Computed values

[r2SCAN meta-GGA] TiV4C5 (R-3m, rhombohedral), biaxial ε∥ = +1%, (0001) plane: N(E) within ~0.2 eV of EF = 0.390 states/eV per atom, E_strain = 3.772 meV atom⁻¹, avg. in-plane stress (+ = tension) = 6.493 GPa
[LAK] Pb3Ni2IrLa3 (P-62m, hexagonal), biaxial ε∥ = -1.5%, (0001) plane: N(E) within ~0.2 eV of EF = 0.443 states/eV per atom
[DFT-LDA] AlAu2, film, in (110) orientation,, approximately 10 Å thick, with Cu on the outermost Au sites: N(E) within ~0.2 eV of EF = 0.259 states/eV per atom
[LAK] NiIr2 (Immm, orthorhombic): N(E) within ~0.2 eV of EF = 1.050 states/eV per atom, average Fermi velocity = 3.787 10⁵ m/s
[DFT (PBEsol)] PtPd2Al (Fmmm): N(E) within ~0.2 eV of EF = 0.568 states/eV per atom
[DFT-LDA] SiAs (I4mm), on the lattice of GeAs: N(E) within ~0.2 eV of EF = 0.229 states/eV per atom, average Fermi velocity = 13.99 10⁵ m/s, intraband plasma frequency ωp (isotropic average) = 7.692 eV, intraband plasma energy for polarisation parallel to the basal plane = 9.152 eV, ωp ∥ c = 3.157 eV, direction-averaged ρλ = 11.60 10⁻¹⁶ Ω m²
[r2SCAN meta-GGA] Tl (Im-3m): N(E) within ~0.2 eV of EF = 0.459 states/eV per atom, average Fermi velocity = 12.55 10⁵ m/s, G_VRH = 6.30 GPa, VRH Young's modulus = 17.72 GPa, elastic constant C11 = 36.31 GPa, elastic constant C12 = 29.29 GPa [measured: C11 = 43 GPa (at 523 K, by inelastic neutron scattering), C12 = 39 GPa (at 523 K, by inelastic neutron scattering); Tl (P63/mmc): shear modulus = 2.67 GPa, Young's modulus = 7.94 GPa (polycrystal, 298 K)]
[DFT (PBEsol)] CaPt3ZnAl (P2/m): N(E) within ~0.2 eV of EF = 0.361 states/eV per atom, G_VRH = 55.00 GPa, VRH Young's modulus = 145.9 GPa, Hill-averaged Poisson ratio = 0.327, longitudinal sound speed in the polycrystalline material = 4.312 km/s, transverse elastic wave velocity in the polycrystal = 2.187 km/s
[AM05] Pt7Ni (Fm-3m): N(E) within ~0.2 eV of EF = 1.667 states/eV per atom, spin polarization around the Fermi energy = -25.57 %, maximum local spin moment = 0.877 μB
[PBEsol+SOC] Heusler GaCo2Fe, at a pressure of 1.5 GPa: N(E) within ~0.2 eV of EF = 0.316 states/eV per atom, maximum local spin moment = 2.725 μB, maximum magnitude of the site-projected orbital moment = 0.051 μB
[r²SCAN+SOC] LaY4 (R-3m): N(E) within ~0.2 eV of EF = 1.526 states/eV per atom
[DFT (PBEsol)] Al2La6O (Fm-3m, cubic), -0.75% [110] uniaxial strain: N(E) within ~0.2 eV of EF = 1.052 states/eV per atom, E_strain = 0.321 meV atom⁻¹, uniaxial stress σ (positive in tension) = -0.493 GPa
[r2SCAN meta-GGA] MoGe2C3 (P3m1, trigonal), lattice parameters set to MoSi2C3 values: N(E) within ~0.2 eV of EF = 0.176 states/eV per atom
[r2SCAN meta-GGA] Heusler SnPd2Sc, +1% [001] uniaxial strain: N(E) within ~0.2 eV of EF = 0.449 states/eV per atom, average Fermi velocity = 5.296 10⁵ m/s, intraband plasma frequency ωp (isotropic average) = 4.504 eV, intraband plasma energy for polarisation parallel to the basal plane = 4.459 eV, ωp ∥ c = 4.594 eV, direction-averaged ρλ = 14.13 10⁻¹⁶ Ω m²
[DFT (PBEsol)] Ta5TiGe3 (R3, rhombohedral), +1.6% (0001) biaxial strain, out-of-plane dimension fixed: N(E) within ~0.2 eV of EF = 0.483 states/eV per atom, E_strain = 8.843 meV atom⁻¹, avg. in-plane stress (+ = tension) = 4.900 GPa
[r²SCAN+SOC] Co2MgSrSi2 (P-3m1, trigonal): N(E) within ~0.2 eV of EF = 0.391 states/eV per atom, maximum local spin moment = 0.639 μB, maximum magnitude of the site-projected orbital moment = 0.022 μB
[DFT (PBEsol)] ordered Cd0.2Zn0.8Se0.4Te0.6 (C2/m, monoclinic), at a pressure of 1.5 GPa: N(E) within ~0.2 eV of EF = 0.324 states/eV per atom
[HSE03] IrSmCa2 (Cmcm, orthorhombic): N(E) within ~0.2 eV of EF = 0.549 states/eV per atom, spin polarization around the Fermi energy = 16.52 %, maximum local spin moment = 5.849 μB
[DFT (PBEsol)] W2V (I4/mmm, tetragonal), [001], [110] shear strain component = +3%: N(E) within ~0.2 eV of EF = 0.449 states/eV per atom, average Fermi velocity = 6.909 10⁵ m/s, E_strain = 4.425 meV atom⁻¹, shearing stress (τ) = 3.080 GPa
[r2SCAN meta-GGA] Mg2RhCuO6 (R3): N(E) within ~0.2 eV of EF = 0.553 states/eV per atom
[DFT (PBEsol)] Mo3Ta (Immm, orthorhombic): N(E) within ~0.2 eV of EF = 0.469 states/eV per atom, average Fermi velocity = 7.449 10⁵ m/s
[r2SCAN meta-GGA] AlWO4 (Cmmm, orthorhombic), +3.6% (010) biaxial strain, out-of-plane dimension fixed: N(E) within ~0.2 eV of EF = 0.173 states/eV per atom, E_strain = 49.86 meV atom⁻¹, avg. in-plane stress (+ = tension) = 20.49 GPa
[WC] InBPSb (Pmmm): N(E) within ~0.2 eV of EF = 0.460 states/eV per atom
[optPBE-vdW] SnZr3 (Cmcm, orthorhombic), lattice parameters set to Ti3Sn values: N(E) within ~0.2 eV of EF = 0.614 states/eV per atom
[HSE06 hybrid DFT] HfSi4C5 (Cm, monoclinic), lattice parameters set to GeSi4C5 values: N(E) within ~0.2 eV of EF = 0.195 states/eV per atom
[HISS] CuPt6Co5, film, in (010) orientation,, thickness ≈ 11 Å, indexed as {110} in the underlying tetragonal cell (remark: doubtful: the run may have ended in a false, metastable or unconverged electronic or spin state): N(E) within ~0.2 eV of EF = 0.233 states/eV per atom, spin polarization around the Fermi energy = -16.28 %
[r2SCAN meta-GGA] RhPdO2 (R-3m), -2.4% uniaxial strain along [0001], other dimensions held: N(E) within ~0.2 eV of EF = 0.136 states/eV per atom, E_strain = 10.78 meV atom⁻¹, uniaxial stress σ (positive in tension) = -11.88 GPa
[DFT (PBEsol)] PtPd2Ti3Ge2Si (Amm2, orthorhombic), +1% [001] uniaxial strain: N(E) within ~0.2 eV of EF = 0.526 states/eV per atom, E_strain = 0.860 meV atom⁻¹, uniaxial stress σ (positive in tension) = 1.883 GPa
[r2SCAN meta-GGA] Ta3ZrC4 (Pm-3m, cubic): N(E) within ~0.2 eV of EF = 0.277 states/eV per atom
[SCAN] InCuAg2 (P4/mmm, tetragonal): N(E) within ~0.2 eV of EF = 0.275 states/eV per atom, average Fermi velocity = 12.13 10⁵ m/s
[rev-vdW-DF2] Ti3SSe5 (Cm, monoclinic): N(E) within ~0.2 eV of EF = 0.298 states/eV per atom
[r²SCAN+rVV10] Cu2Hf (P6/mmm, hexagonal): N(E) within ~0.2 eV of EF = 0.436 states/eV per atom, average Fermi velocity = 4.895 10⁵ m/s